Compound, Space group, Case, observed, Method, Remark, Result
Mn3Zn2, P4/mmm, -, -, r2SCAN meta-GGA, -, density 6.87 g/cm³; energy above competing phases 3 meV/atom; cohesive energy 2.62 eV/atom; states at Fermi level 0.48 per eV per atom
tetragonal Ir5Mg3B2, P4/mbm, -, -, GGA-PBE, -, magnetic moment 0.00 μB per atom
monoclinic molybdic anhydride (MoO3), P21, -, MoO3 (Pnma): volume 12.68 Å³/atom (diffraction), HSE06+D3, -, volume 13.6 Å³ per atom
AlBN2, R3m, +3% biaxial strain in the (0001) plane, -, GGA-PBEsol, -, "elastic constant C33 613.8 GPa; elastic constant C44 122.0 GPa; energy relative to the unstrained cell 25.27 meV/atom; mean in-plane stress, positive in tension 15.74 GPa; Poisson's ratio (Hill average) 0.276; longitudinal speed of sound in a polycrystal 10.59 km/s"
tetragonal MnLiS2, I-42d, -, -, r2SCAN meta-GGA, -, density 2.57 g/cm³; energy above competing phases 131 meV/atom; cohesive energy 3.71 eV/atom; states at Fermi level 0.35 per eV per atom
trigonal SnSi2Ge3, P3m1, "neutral oxygen interstitial, simulation box of 24 atoms", -, DFT-LDA, -, density of states within about 0.4 eV of the Fermi level 0.078 states/eV per atom
Li5CuO3, Cmme, -, -, r2SCAN meta-GGA, -, density 3.09 g/cm³; energy above competing phases 41 meV/atom; cohesive energy 3.97 eV/atom
monoclinic PdS6Cl2, P21/c, -, -, vdW-DF3-opt2, -, theoretical band gap 1.72 eV
rhombohedral Al2CuNiSi2, R3m, -, -, r2SCAN meta-GGA, -, volume 14.1 Å³ per atom
NaBSe2, I-4, -, -, r²SCAN+rVV10, -, density 3.82 g/cm³; cohesive energy 3.79 eV/atom
C15 Zn2Zr, -, -1% [001] uniaxial strain, -, GGA-PBEsol, -, phonon-limited resistivity at 300 K 69.1 μΩ cm
rocksalt calcium monotelluride, -, -, -, DFT-LDA, -, Poisson's ratio (Hill average) 0.243; longitudinal speed of sound in a polycrystal 4.192 km/s; transverse speed of sound in a polycrystal 2.443 km/s; elastic Debye temperature 259.4 K
tetragonal Au2Mg, I4/mmm, -, -, r2SCAN meta-GGA, -, least plasma energy over polarisations 7.78 eV; share of sunlight that a flat surface absorbs 21 %; plasmonic quality −ε1/ε2 at 633 nm 2.25; reflectance at 633 nm 85 %; transmittance of daylight through a film 10 nm thick 42 %
rhombohedral ScKTe2, R-3m, -, -, r2SCAN meta-GGA, -, electron effective mass 0.73 electron masses
rhombohedral NiFeSi4 (11-20) surface, R-3m, 7.6 Å thick layer, -, GGA-PBEsol, doubtful, density of states within about 0.2 eV of the Fermi level 0.688 states/eV per atom
orthorhombic CsSiN2H, Immm, -, -, r²SCAN+rVV10, -, density 3.77 g/cm³; energy above competing phases 13 meV/atom; cohesive energy 4.33 eV/atom